First-principles data

Calculations on SiP2OF2 in P1 with r²SCAN+rVV10 yield a volumetric mass density of 2.42 g/cm³, a ΔE vs. competing phases of 22 meV/atom and an atomization energy per atom of 4.93 eV per atom.
Calculations on GaBAs2 in P-4m2, no. 115 with TPSS yield an average volume per atom of 18.2 A^3/atom.
With r²SCAN+D4, we obtain for Ga2Se5 (gallium selenide) in P-1, no. 2 a volumetric mass density of 4.88 g/cm³ and a ΔE vs. competing phases of 25 meV/atom.
Calculations on K2CdSn4 intermetallic in I-42m, no. 121 with r²SCAN yield a volumetric mass density of 4.17 g/cm³ and an atomization energy per atom of 2.36 eV per atom.
With GGA-PBEsol, we obtain for Li3Sr2Cl7 (lithium strontium chloride) in C2/m, no. 12 a low-frequency dielectric constant of 17.8.
With PBE0@PBE, we obtain for SnZnO2 (tin zinc oxide) in P4mm, no. 99 a computed direct gap E_g,dir of 3.143 eV.
Calculations on K2CuMoF6 (potassium copper molybdenum fluoride) in P21/c, no. 14 with r²SCAN+U yield an average volume per atom of 15.3 A^3/atom.
Calculations on La3CuGeO7 in P63 with r²SCAN yield an average volume per atom of 14.1 A^3/atom.
Calculations on TiCu2Zn intermetallic in Fm-3m, no. 225 with r²SCAN+rVV10 yield a volumetric mass density of 7.73 g/cm³, a ΔE vs. competing phases of -25 meV/atom, an atomization energy per atom of 3.91 eV per atom and a density of states at the Fermi level of 0.38 per eV per atom.
Calculations on ZrV2N2 (zirconium vanadium nitride) in R-3m, no. 166 with GGA-PBE yield a computed band gap of 0.00 eV.
With HSE, we obtain for CdGaPS in Cc, no. 9 a magnetic moment of 0.00 μ_B/atom.
Calculations on HfO(SO4) in Cmcm, no. 63 (element: O) with r²SCAN yield a mean screening shift of the O 1s core level of 2.81 eV.
Calculations on InCu7O4 in P2/m (+2% uniaxial strain along [001]) with GGA-PBEsol yield an average volume per atom of 13.8 A^3/atom.
Calculations on HgSiNP in P3m1, no. 156 with GGA-PBE yield a modulus of rigidity (Hill average) of 42.67 GPa, a polycrystalline Young's modulus (Hill) of 110.0 GPa, a c11 of 139.5 GPa, a c12 of 51.24 GPa, a c13 of 48.97 GPa and a c33 of 222.4 GPa.
Calculations on Mo3Ag intermetallic in Pm-3m, no. 221 with vdW-DF2 yield an electronic density of states near the Fermi level (within about 0.2 eV) of 0.705 states/eV per atom and an average Fermi velocity of 5.785 10⁵ m/s.
With r²SCAN, we obtain for YCuAsP in P4/nmm, no. 129 a formation energy from the elements of -0.99 eV per atom.
With Boltzmann equation in PET-MAD, on a structure that the potential relaxed and DFT didn't, we obtain for NaAlSi2S6 in Cc, no. 9 (temperature: 300) a coherence fraction κ_C/κ_L at 300 K (MLIP, BTE) of 31 %, a fractional four-phonon scattering rate Γ_4/Γ_tot of heat-carrying phonons at 300 K from the Boltzmann transport equation (BTE) using an ML interatomic potential of 15 % and a phonon MFP at 50% of cumulative κ_L at 300 K from the Boltzmann transport equation with an MLIP of 12.0 nm.
Calculations on ZnSiN2 in R3m, no. 160 with GGA-PBEsol yield a bulk modulus K of 187 GPa.
With r²SCAN, we obtain for fcc Ir in Fm-3m, no. 225 an electronic density of states near the Fermi level (within about 0.2 eV) of 0.888 states/eV per atom, an average Fermi velocity of 8.115 10⁵ m/s, a modulus of rigidity (Hill average) of 243.2 GPa, a polycrystalline Young's modulus (Hill) of 600.6 GPa, a c11 of 637.3 GPa and a c12 of 247.7 GPa. Experimentally, Ir (Fm-3m) has a shear modulus of 210 GPa (fcc, 298 K, annealed), a Young's modulus of 517 GPa, a C11 of 580 GPa (single crystal, 300 K) and a C12 of 242 GPa (single crystal, 300 K).
With r²SCAN+rVV10, we obtain for RbAsF6 in Fm-3m a volumetric mass density of 2.50 g/cm³, a ΔE vs. competing phases of 70 meV/atom and an atomization energy per atom of 3.78 eV per atom.
With r²SCAN, we obtain for K5Fe2P4 (potassium iron phosphide) in I222, no. 23 a formation energy from the elements of -0.41 eV per atom.
Calculations on M-NdTaO4 with r²SCAN (remark: 4f levels left out) yield a computed smallest direct gap of 4.75 eV.
Calculations on In2AlSb3 (indium aluminum antimonide) in Imm2, no. 44 with GGA-PBEsol yield a computed direct gap E_g,dir of 0.203 eV.
Calculations on rock-salt TaC in Fm-3m, no. 225 (+3.6% uniaxial strain parallel to [001]) with MACE-MPA-0 (machine-learned potential) yield an average volume per atom of 11.4 A^3/atom. In the lab, unstrained TaC (Fm-3m) shows a volume of 11.04 Å³/atom (diffraction).
With LDA, we obtain for a nanosheet of 4H(b)-TaSe2 (2 monolayers) a cleaving energy of 0.45 J/m^2.
With r²SCAN, we obtain for Na2Rh3Se6 (sodium rhodium selenide) in C2/m, no. 12 a volumetric mass density of 5.72 g/cm³, an atomization energy per atom of 3.77 eV per atom and a density of states at the Fermi level of 0.86 per eV per atom.
Calculations on monoclinic Li3Co2SbO6 with r²SCAN+U yield a formation energy from the elements of -1.83 eV per atom.
With r²SCAN, we obtain for Cu2MgGeSe4 in Pmn21, no. 31 a volumetric mass density of 4.95 g/cm³, a ΔE vs. competing phases of 20 meV/atom and an atomization energy per atom of 3.51 eV per atom.
With GGA-PBE, we obtain for HfWC2 (hafnium tungsten carbide) in R-3m, no. 166 a computed band gap of 0.00 eV.
Calculations on Ba2Pa6OsIr intermetallic in Fm-3m, no. 225 with r²SCAN yield a volumetric mass density of 10.53 g/cm³, an atomization energy per atom of 5.32 eV per atom and a density of states at the Fermi level of 1.57 per eV per atom.
With r²SCAN, from the optical spectrum, we obtain for Zr2Al4C5 (zirconium aluminum carbide) in R-3m, no. 166 a Drude plasma energy ħω_p of 2.35 eV.
Calculations on Tl2CoI4 (thallium cobalt iodide) in P21/m, no. 11 with a test of r²SCAN+U+rVV10's magnetic order (no splitting calculated) yield a mean altermagnetic spin-splitting energy calculated with the HSE06 hybrid functional of 0.000 eV.